First-principles data

Compound & Space group & Case & Method & Remark & Magnetic moment per atom [μB per atom] & experiment \\
\hline
Ba2BiNbO6 & Cmc21, No. 36 & - & LAK & - & 0.00 & - \\
La4CoIr & Cmmm, No. 65 & - & DFT (r2SCAN) & - & 0.00 & - \\
Fe2Pd8Sb & C2/m & (110) surface, 7.6 Å film & DFT-PBEsol & - & 0.70 & - \\
PuPt & R-3m & - & DFT (r2SCAN) & not the ground state & 2.64 & PuPt (Cmcm): saturation moment per atom = 0.11 μB (magnetisation) \\